Task: estimate the PET-OMAD-S (machine-learned potential) result for CdZn2Se2Te [P3m1].
Answer: absolute entropy at 298.15 K 242.94 J/(mol K)

Task: estimate the PBEsol result for ordered Cs<sub>0.25</sub>Rb<sub>0.75</sub>H [No. 221] (remark: doubtful).
Answer: mean linear thermal expansivity at 300 K 38.65 ppm/°C, thermodynamic Grüneisen parameter γ<sub>th</sub> at 300 K 1.138, heat capacity at 300 K under constant pressure 41.30 J/(mol K) and absolute entropy at 298.15 K 66.30 J/(mol K)

Q: What does PET-OMat, harmonic (on a structure that the potential relaxed and DFT didn't) give for Ba<sub>2</sub>Cu<sub>4</sub>O<sub>5</sub>Br<sub>2</sub> [No. 87]?
A: The upper-to-lower edge frequency ratio of the lowest phonon band gap (machine-learning potential, 1 if no gap) is 1.21, the MLIP zero-point energy E<sub>ZPE</sub> is 40.0 meV atom⁻¹, the harmonic lattice entropy at 298 K from ML force field phonons is 434 J/(mol K) and the harmonic vibrational heat capacity at T = 298 K using a machine-learning force field (MLFF) is 287 J/(mol K).

As measured, Al4C3 (R-3m) has a heat capacity of 116.8 J/(mol K) (powder, 298.15 K, adiabatic calorimetry).
Q: What does PBEsol give for rhombohedral Al<sub>4</sub>C<sub>3</sub> [No. 166]?
A: The min. optical phonon freq. at Γ (imag. as negative) is 167.8 1/cm, the mean linear thermal expansivity at 300 K is 5.764 ppm/°C, the linear thermal expansion coefficient perpendicular to the c axis at 300 K is 5.289 ppm/°C, the linear thermal expansion coefficient parallel to the c axis at 300 K is 6.713 ppm/°C, the thermodynamic Grüneisen parameter γ<sub>th</sub> at 300 K is 1.191 and the heat capacity at 300 K under constant pressure is 117.04 J/(mol K).

Task: estimate the a learned potential, harmonic, at constant volume, on a structure that the potential relaxed and DFT didn't result for Li<sub>2</sub>MgAu<sub>3</sub> [No. 123] (element: Au).
Answer: harmonic vibrational heat capacity at T = 298 K using a machine-learning force field (MLFF) 135.0 J/(mol K)

Task: estimate the PBEsol, quasi-harmonic to first order, at constant pressure, with the electrons' part, if any result for LuNbC<sub>2</sub> [No. 166].
Answer: molar heat capacity C<sub>p</sub> at 300 K using the PBEsol functional 77.2 J/(mol K)

Experimentally, Al2S3 (P61) has a heat capacity of 105.06 J/(mol K) (298 K) and a standard entropy of 117 J/(mol K) (298 K).
Task: estimate the PET-OMAD-S (machine-learned potential) result for Al2S3 [R-3c].
Answer: min. optical phonon freq. at Γ (imag. as negative) 168.0 1/cm, mean linear thermal expansivity at 300 K 8.553 ppm/°C, thermodynamic Grüneisen parameter γ<sub>th</sub> at 300 K 1.227, heat capacity at 300 K under constant pressure 108.20 J/(mol K) and absolute entropy at 298.15 K 107.95 J/(mol K)

Q: What does PET-OMAD-S (machine-learned potential) give for MgZnTe2 [R3m]?
A: The min. optical phonon freq. at Γ (imag. as negative) is 37.84 1/cm, the mean linear thermal expansivity at 300 K is 6.886 ppm/°C, the thermodynamic Grüneisen parameter γ<sub>th</sub> at 300 K is 0.650, the heat capacity at 300 K under constant pressure is 95.36 J/(mol K) and the absolute entropy at 298.15 K is 160.04 J/(mol K).

Measurements on NbB2 (P6/mmm) find a heat capacity of 49.41 J/(mol K) (298.16 K, drop calorimetry).
Task: estimate the PBEsol, quasi-harmonic to first order, at constant pressure result for NbB<sub>2</sub> [No. 166].
Answer: molar heat capacity C<sub>p</sub> at 300 K using the PBEsol functional 48.9 J/(mol K)

Experiment gives LiFeAs (P4/nmm) a Sommerfeld coefficient of 9.99 mJ/(mol K²) (above the critical temperature, by relaxation calorimetry, on a single crystal).
Task: estimate the PBEsol+DMFT at 600 K with a fixed double counting, paramagnetic result for LiFeAs [No. 129] (double counting: fixed, kelvin: 600).
Answer: energy gap from paramagnetic DMFT 0.0 eV, DMFT mass renormalization 2.9, γ per formula unit (DMFT) 13.4 mJ/(mol K²), maximum single-axis long-lived local moment of the paramagnetic phase from DMFT 1.3 Bohr magnetons and largest DMFT instantaneous local moment m<sub>inst</sub> along the spin quantisation axis 2.15 Bohr magnetons

Task: estimate the r²SCAN, quasi-harmonic to first order, at constant pressure, with the electrons' part, if any result for AlWO<sub>4</sub> [No. 12].
Answer: heat capacity at constant pressure at 300 K (r2SCAN) 103.8 J/(mol K)

Task: estimate the a learned potential, harmonic, at constant volume, on a structure that the potential relaxed and DFT didn't result for K<sub>2</sub>Li<sub>3</sub>InTe<sub>4</sub> [No. 134] (element: K).
Answer: harmonic vibrational heat capacity at T = 298 K using a machine-learning force field (MLFF) 234 J/(mol K)

Q: What does a learned potential, quasi-harmonic to first order, at constant pressure, on a structure that the potential relaxed and DFT didn't give for m-LiMnO<sub>2</sub>?
A: The MLIP-predicted specific heat at constant pressure at 300 K is 79.2 J/(mol K).

In experiments on NaOH (Cmcm), the heat capacity is 59.54 J/(mol K) (298 K).
Q: What does r²SCAN+rVV10, quasi-harmonic to first order, at constant pressure give for NaOH [No. 57]?
A: The heat capacity at constant pressure at 300 K (r2SCAN) is 55.2 J/(mol K).

Q: What does PBEsol, harmonic, at constant volume give for CsMg<sub>4</sub>P<sub>3</sub> [No. 123] (element: Cs)?
A: The constant-volume heat capacity at 298 K (PBEsol, harmonic approximation) is 180.0 J/(mol K).

In the lab, PbF2 (Fm-3m) shows a linear thermal expansion coefficient of 29 10⁻⁶/K (β, 300 K), a Grüneisen parameter of 0.8 (fluorite, low-temperature limit), a heat capacity of 74.28 J/(mol K) (fluorite, 300 K) and a standard entropy of 114.4 J/(mol K) (beta, 298.15 K).
Task: estimate the PBE result for fluorite-type PbF<sub>2</sub>.
Answer: min. optical phonon freq. at Γ (imag. as negative) 98.46 1/cm, mean linear thermal expansivity at 300 K 32.79 ppm/°C, thermodynamic Grüneisen parameter γ<sub>th</sub> at 300 K 3.024, heat capacity at 300 K under constant pressure 77.58 J/(mol K) and absolute entropy at 298.15 K 115.74 J/(mol K)

Task: estimate the PET-MAD, harmonic (on a structure that the potential relaxed and DFT didn't) result for Ba<sub>3</sub>Sc<sub>4</sub>O<sub>9</sub> [No. 139].
Answer: upper-to-lower edge frequency ratio of the lowest phonon band gap (machine-learning potential, 1 if no gap) 1.04, MLIP zero-point energy E<sub>ZPE</sub> 55.4 meV atom⁻¹, harmonic lattice entropy at 298 K from ML force field phonons 374 J/(mol K) and harmonic vibrational heat capacity at T = 298 K using a machine-learning force field (MLFF) 328 J/(mol K)

Q: What does PBEsol, quasi-harmonic to first order, at constant pressure give for Ca<sub>3</sub>Zn<sub>5</sub>Ge [No. 44]?
A: The molar heat capacity C<sub>p</sub> at 300 K using the PBEsol functional is 225.9 J/(mol K).

In the lab, Pt (Fm-3m) at ambient pressure shows a linear thermal expansion coefficient of 9.1 10⁻⁶/K (298 K, annealed), a Grüneisen parameter of 2.54 (derived from expansion, compressibility and heat capacity) and a heat capacity of 25.3 J/(mol K). In the lab, Pt (fcc, Fm-3m) at ambient pressure shows a standard entropy of 41.8 J/(mol K) (298 K).
Q: What does PBEsol give for fcc Pt (5 GPa)?
A: The mean linear thermal expansivity at 300 K is 7.450 ppm/°C, the thermodynamic Grüneisen parameter γ<sub>th</sub> at 300 K is 2.498, the heat capacity at 300 K under constant pressure is 25.63 J/(mol K) and the absolute entropy at 298.15 K is 39.83 J/(mol K).

Task: estimate the r²SCAN, quasi-harmonic to first order, at constant pressure, with the electrons' part, if any result for SrZn<sub>2</sub>Ge<sub>2</sub>O<sub>7</sub> [No. 63].
Answer: heat capacity at constant pressure at 300 K (r2SCAN) 228 J/(mol K)

Task: estimate the PBEsol result for Hf<sub>2</sub>CN [No. 123].
Answer: mean linear thermal expansivity at 300 K 5.634 ppm/°C, thermodynamic Grüneisen parameter γ<sub>th</sub> at 300 K 1.715, heat capacity at 300 K under constant pressure 77.48 J/(mol K) and absolute entropy at 298.15 K 81.20 J/(mol K)

Task: estimate the PBEsol result for HfAg<sub>2</sub>In [No. 225].
Answer: min. optical phonon freq. at Γ (imag. as negative) 112.0 1/cm, mean linear thermal expansivity at 300 K 12.90 ppm/°C, thermodynamic Grüneisen parameter γ<sub>th</sub> at 300 K 2.186, heat capacity at 300 K under constant pressure 100.88 J/(mol K) and absolute entropy at 298.15 K 178.88 J/(mol K)

Task: estimate the self-consistent phonons (a learned potential corrected by r²SCAN, on DFT's structure as the potential relaxed it when warm) result for BaZnPF [No. 129] (temperature: 300).
Answer: SCPH phonon free energy at 300 K using a machine-learned potential corrected to r2SCAN -20.1 meV atom⁻¹, vibrational entropy at 300 K from SCPH with an r2SCAN-corrected machine-learning potential 132.4 J/(mol K) and onset temperature of phonon stability (SCPH, ML potential corrected to r²SCAN) 0.0 K

Task: estimate the PBEsol, quasi-harmonic to first order, at constant pressure, with the electrons' part, if any result for TaNb<sub>4</sub>Sb<sub>2</sub>Te<sub>2</sub> [No. 8].
Answer: molar heat capacity C<sub>p</sub> at 300 K using the PBEsol functional 218.7 J/(mol K)